Calculated properties

Formula; Space group; Functional; Result; expt.
Zn3Al2Te6; R3; r2SCAN+rVV10 and r2SCAN; "longitudinal e_max 0.10 C/m²; highest longitudinal piezoelectric charge constant d 2.0 pC/N; max. shear d coefficient 3.5 pC/N; magnitude of the piezoelectric charge constant under hydrostatic pressure 1.6 pC/N; longitudinal piezoelectric g constant maximised over direction 23.2 mV m/N; maximum thickness-mode electromechanical coupling coefficient k_t² 0.2 %"; -
Zr5Sn3; P6_3/mcm; r2SCAN0; heat of formation -0.7 eV atom⁻¹; formation enthalpy = -569.6 kJ/mol (direct synthesis calorimetry)